Computed values

Within DFT-r2SCAN, MgS4Ta2 [Imm2] is found to have a volume of 18.3 Å3/atom.

Within SevenNet-l3i5 (machine-learned potential), Cd2Hg3Te5 [R3m] is found to have a volume of 36.7 Å3/atom.

K2Li2S4Th [C2/m] was studied in DFT-r2SCAN, where its volume equals 24.4 Å3/atom.

Within DFT-r2SCAN, InNi2SbZr2 [I-42d] is found to have a volume of 19.0 Å3/atom.

Within DFT-r2SCAN, CoTi3 [I-42m] is found to have a volume of 15.2 Å3/atom.

BiO2PuY [I4mm] was studied in DFT-r2SCAN, where its volume equals 20.5 Å3/atom.

Within r²SCAN+SOC, In2Nb3Ta3 [I4mm] is found to have a volume of 18.8 Å3/atom.

S2Ta [C2/m] was studied in r²SCAN+rVV10, where its volume equals 19.5 Å3/atom. In experiments on S2Ta (Fmm2), the volume is 35.06 Å³/atom (diffraction).

Pb2Sn2S3Te [Pmm2] (-3.6% uniaxial strain along [100]) was studied in PET-OMat-S (machine-learned potential), where its volume equals 28.2 Å3/atom.

YSc3Ni8 [P3m1] was studied in DFT-r2SCAN, where its volume equals 13.9 Å3/atom.

Within DFT-PBEsol, TiAs [P213] is found to have a volume of 15.5 Å3/atom.

Within DFT-r2SCAN, Ga2NV4 [I4_1/amd] is found to have a volume of 12.7 Å3/atom.

Within DFT-r2SCAN, BiMg2Pd8 [C2/m] is found to have a volume of 16.0 Å3/atom.

Within DFT-r2SCAN, Ge3H3InO6 [R3m] is found to have a volume of 14.3 Å3/atom.

Within DFT-PBEsol, AgAu4Ba2Cd2Zn [C222] is found to have a volume of 23.7 Å3/atom.

Within r²SCAN+rVV10, Cl6CuK2Yb [Fm-3m] is found to have a volume of 25.7 Å3/atom.